Simulation summary

DFT-PBEsol run on ScWC (space group Imma) finished: calculated density = 9.46 g/cm^3, energy above the convex hull of competing phases = 128 meV per atom, electronic DOS g(EF) = 0.49 per eV per atom
r²SCAN+SOC run on trigonal Sr₃Al₂WO₉ (strontium aluminum tungsten oxide) (space group No. 164), electron transport finished: thermopower at 600 K for a doping level of 1e+18 cm⁻³ = -733 μV K⁻¹, thermopower at 600 K for a doping level of 1e+19 cm⁻³ = -536 μV K⁻¹, thermopower at 600 K for a doping level of 1e+20 cm⁻³ = -345 μV K⁻¹, thermopower at 600 K for a doping level of 1e+21 cm⁻³ = -184 μV K⁻¹
DFT (r2SCAN) run on orthorhombic Sc₈Ru₂In intermetallic (space group No. 44) finished: zz component of the Ru electric-field-gradient tensor in its principal axis system = 8.06 ×10²¹ V/m², ruthenium electric field gradient (EFG) asymmetry parameter = 0.89, abs(CQ) for Ru = 89.7 MHz, highest-frequency Ru NQR line = 24.1 MHz, zz component of the In electric-field-gradient tensor in its principal axis system = -4.48 ×10²¹ V/m², indium electric field gradient (EFG) asymmetry parameter = 0.80
rVV10 run on trigonal ordered Hf₀.₅Ti₀.₅Se₁.₅Te₀.₅ (space group No. 156) (remark: without LO-TO splitting) finished: highest optical phonon frequency at Γ = 259 cm-1
r²SCAN+rVV10 shifted to the HSE06 gap run on hexagonal ordered Cs₂Rb₀.₅K₀.₅As (space group No. 187) finished: calculated energy difference ΔE (absorption onset minus band gap) = 0.41 eV, energy at which direct absorption first reaches 10 per micrometre = 1.47 eV, 589 nm absorption coefficient due to k-conserving transitions = 50 per μm, theoretical maximum power conversion efficiency of a 0.5 μm thick solar cell from direct absorption = 12.4 %
DFT (r2SCAN) run on orthorhombic SrPtZn₂Al intermetallic (space group No. 44) finished: stiffness coefficient c11 = 102 GPa, stiffness coefficient c12 = 41.5 GPa, stiffness coefficient c13 = 69.5 GPa, stiffness coefficient c22 = 106 GPa, stiffness coefficient c23 = 59.0 GPa, stiffness coefficient c33 = 110 GPa
G0W0 from r²SCAN run on trigonal InZrI₃ (indium zirconium iodide) (space group No. 162) finished: onset energy of fast electron-initiated impact ionization (G0W0) = 2.6 eV, hole energy at the onset of rapid impact ionization from G₀W₀ = 4.3 eV, G0W0 electron lifetime at 15 eV above the CBM = 0.49 fs, one-shot GW band gap adopted for the impact-ionization rate calculation = 1.36 eV
DFT (r2SCAN) run on monoclinic SrIrO₃ (strontium iridium oxide) (space group No. 15) finished: lightness (L*) = 63, CIELAB a* (+ red, − green) = 1, CIELAB b* = 3, CIELAB chroma C* = 3
DFT (r2SCAN) run on orthorhombic BaZnOSe (space group No. 63) finished: conduction-band effective mass = 0.27 m0
DFT (r2SCAN) run on triclinic CsPuRuO₆ (cesium plutonium ruthenium oxide) (space group No. 2) finished: cell volume per atom = 16.4 Å³ per atom
DFT (r2SCAN) run on rhombohedral Na₃Ag₃ZnCl₈ (sodium silver zinc chloride) (space group No. 166) finished: effective hole mass parallel to the ab plane = 2.9 m0, mh* (∥ c) = 10 m0
DFT (r2SCAN) run on hexagonal Zr₅Pb₃Se (zirconium lead selenide) (space group No. 193) finished: unscreened free-carrier plasma energy ħω_p = 2.28 eV, smallest principal Drude plasma energy ħω_p = 1.94 eV, position of the lowest plasmon resonance = 16.26 eV, αs (opaque sample) = 49 %, luminous transmittance T_lum for a 10 nm thin film = 28 %, hyperbolic spectral bandwidth Δ(ħω) = 0.00 eV
r²SCAN+rVV10 run on amorphous Ta54Si25Zr21 oxide (remark: a learned potential made the glass) finished: average Born effective charge of O = -2.28 e, average Born effective charge of Si = 3.85 e, average Born effective charge of Ta = 5.82 e, average Born effective charge of Zr = 5.19 e
r²SCAN with HSE06 band edges run on Sc3InS6 (space group R3), S vacancy, site 9b at 0.0 0.69 0.6, in the growth that favours it most (remark: further charges may be stable) finished: E_form (EF at midgap) = 1.32 eV
r²SCAN+U run on MgMn2O4 (space group Cm) finished: E above hull = 18 meV per atom, calculated density = 4.38 g/cm^3
DFT (r2SCAN) run on L12 Pt₃Sn (110) (space group No. 221) finished: work function φ = 4.92 eV
r²SCAN+rVV10 run on SnGe3Te4 (space group Pmmm) finished: bulk modulus = 53 GPa; vs observed: SnGe3Te4 (alloy, R3m): bulk modulus = 34 GPa (resonant ultrasound spectroscopy at room temperature)
DFT (r2SCAN) run on orthorhombic Ca₂ZnGa₃ intermetallic (space group No. 69) finished: zinc 3d occupation number per atom = 10, mean energy of the filled zinc 3d states measured from the Fermi level = -7.52 eV, gallium 4s occupation number per atom = 1.3, mean energy of the filled gallium 4s states measured from the Fermi level = -6.57 eV, gallium 4p occupation number per atom = 2.9, mean energy of the filled gallium 4p states measured from the Fermi level = -2.39 eV
DFT (r2SCAN) run on tetragonal SrNi₂P₂ (strontium nickel phosphide) (space group No. 139) finished: superconducting gap Δ = 0.42 meV, relative spread of the superconducting gap = 55 %, London penetration length = 51 nm, coherence length = 160 nm, renormalized Sommerfeld coefficient γ0(1 + λep) = 11 mJ/(K² mol of formula units), N_↑(EF) + N_↓(EF) = 0.58 per eV per atom
DFT (r2SCAN) run on orthorhombic Ni₄ZnB (nickel zinc boride) (space group No. 71) finished: optical absorption per unit volume of a small spherical particle in water between 400 and 700 nm = 23 μm²/μm³, optical absorption per unit volume of a small spherical particle in water between 700 and 1350 nm = 4.0 μm²/μm³
PET-OMAD-S (machine-learned potential) run on orthorhombic Li₃AlP₂ (lithium aluminum phosphide) (space group No. 72) finished: minimum optical phonon frequency ω_min at the Γ point (imaginary modes negative) = 48.23 cm-1
hybrid DFT (HSE06) run on Se8S (space group C2) finished: calculated band gap = 1.72 eV
r²SCAN+SOC run on Ca2Bi2O5 (space group P-1) finished: VB spin splitting = 0.00 meV, spin-splitting coefficient αVB = 0.00 eV Å, spin splitting of the conduction band = 0.00 meV, SOC-induced spin-splitting parameter α (conduction band) = 0.00 eV Å
DFT (r2SCAN) run on orthorhombic MnPt₂Al₈ intermetallic (space group No. 71) finished: Mn spin moment magnitude (with SOC) = 2.82 Bohr magnetons